When CsNaZn₂P₂ (space group No. 99) is calculated with DFT-r2SCAN, the E_f is -0.49 eV/atom.
We ran DFT-r2SCAN on GaGeO₃ (space group No. 162) and found that its E_f is -1.82 eV/atom.
When MnSb4SeS6 (space group C2/m) is calculated with r2SCAN+rVV10, the volume is 24.1 A^3/atom.
We ran DFT-r2SCAN on the neutral point defect W_Nb (site 4 of 6) in Nb₁₄WRh (space group No. 65) (32-atom cell) and found that its average DOS within approximately ±0.4 eV of the Fermi level is 1.007 states/eV per atom.
We ran DFT-r2SCAN on CaNiAl₃ (space group No. 107) and found that its plasma energy is 5.83 eV, its √⟨v_F²⟩ is 7.20 ×10⁵ m/s, its resistivity–mean free path product (ρλ) is 10.7 ×10⁻¹⁶ Ω m², its min. plasma freq. is 5.81 eV, its largest principal value of ωp is 5.87 eV and its resistivity scaling figure of merit ρλ for the best axis is 10.4 ×10⁻¹⁶ Ω m².
We ran HISS+SOC on the (100) surface of K₂NaSbO₄ (space group No. 82) (15.3 Å film) and found that its valence band maximum below the vacuum level is 7.88 eV.
When Ge vacancy in CaGeO3 perovskite (space group Pnma) is calculated with r2SCAN with HSE06 band edges, the number of unpaired electrons per defect of charge -3 is 1 and the number of unpaired electrons per defect of charge -4 is 0.00.
We ran r2SCAN+rVV10 on Zr₃SiN (space group No. 63) and found that its shear modulus is 105 GPa and its Young modulus is 262 GPa.
When Cs₂BaIn₂I₆ (space group No. 12) is calculated with r2SCAN+rVV10, the absolute value of the nuclear quadrupole coupling constant of barium is 15.7 MHz, the max. NQR freq. (Ba) is 8.68 MHz, the indium electric field gradient (Vzz) is 4.62 ×10²¹ V/m², the EFG asymmetry parameter η at the In site is 0.78, the absolute value of the nuclear quadrupole coupling constant of indium is 86.3 MHz and the max. NQR freq. (In) is 13.7 MHz.
We ran DFT-r2SCAN on SbO(PO₄) (space group No. 15) and found that its C11 is 132 GPa, its C12 is 86.0 GPa, its C13 is 60.3 GPa, its C22 is 157 GPa, its C23 is 54.0 GPa and its C33 is 244 GPa.
When Sr2LaSbO6 (space group P21/c) is calculated with DFT-r2SCAN, the bulk modulus K is 130 GPa.
When Ag₄HgGe₂S₇ (space group No. 9) is calculated with HSE06 with spin-orbit coupling where it matters, averaged at 300 K, over all directions, the avg. mh* at the HSE06 level is 1.74 m0.
We ran r2SCAN shifted to the HSE06 gap on KNa(OH)₂ (space group No. 140) and found that its long-wavelength index of refraction is 1.51, its high-frequency dielectric constant ε∞ is 2.27, its n at 589 nm is 1.52, its optical anisotropy Δn in the long-wavelength limit is 0.013, its Δn(589 nm) is 0.011 and its Abbe's number is 54.
We ran r2SCAN+U on Sr2CrO4 (space group Pnma) and found that its volume is 14.9 A^3/atom. Measurements on Sr2CrO4 (Pna21) find a volume of 14.80 Å³/atom (diffraction).
When In4AlN5 (space group Cm) is calculated with GFN1-xTB (tight binding), the volume is 16.2 A^3/atom.
We ran HSE06+SOC on SbS₂ (space group No. 12) and found that its undoped Seebeck coefficient at 900 K is -304 μV K⁻¹.
When TlSe-type KInS₂ is calculated with DFT-r2SCAN, the ratio of bulk modulus to shear modulus is 1.66, the longitudinal sound velocity vL is 3.75 km s⁻¹, the shear sound velocity is 2.17 km s⁻¹, the mean sound speed is 2.41 km s⁻¹, the Debye temperature is 243 K and the glass limit of κ_lat is 0.52 W/m·K.
We ran DFT-r2SCAN on La₂Zn₄Al₃Ge (space group No. 115) and found that its shortest Zn–Al distance is 2.50 Å, its shortest Zn–Ge distance is 2.60 Å and its shortest La–Zn distance is 3.30 Å.
When Ag6AlF12 (space group R-3) is calculated with DFT-r2SCAN (remark: without LO-TO splitting), the highest phonon wavenumber at q = 0 (without LO–TO splitting) is 553 cm⁻¹.
When Ca₂PdPt₂ (space group No. 71) is calculated with DFT-r2SCAN, the plasma energy ħω_p along a is 4.0 eV, the plasma frequency along the b axis is 3.9 eV and the ωp (E ∥ c) is 2.8 eV.
When Sc2Ru5AlB2 (space group P4/mbm) is calculated with DFT-r2SCAN, the scandium electric field gradient (Vzz) is 2.86 ×10²¹ V/m², the EFG asymmetry parameter η at the Sc site is 0.76, the absolute value of the nuclear quadrupole coupling constant of scandium is 15.2 MHz, the max. NQR freq. (Sc) is 3.05 MHz, the aluminum electric field gradient (Vzz) is 0.80 ×10²¹ V/m² and the EFG asymmetry parameter η at the Al site is 0.00.
When La₃RhPt₂In₃ (space group No. 189) is calculated with MACE-MPA-0 (machine-learned potential), the volume is 24.1 A^3/atom.
We ran r2SCAN+U on MnSO4 (space group Pmn21) (at 300 K) and found that its percentage ratio of third-order to harmonic forces under classical thermal sampling is 13, its four-phonon share of heat-carrying phonon scattering in per cent is 14 and its percent of lattice heat conduction due to interband phonon tunneling is 10.
When the point defect V_Sb in IrSbAs (space group No. 14) (in the growth that favours it most) is calculated with r2SCAN with HSE06 band edges (remark: further charges may be stable), the formation energy with the Fermi level at midgap is 3.08 eV.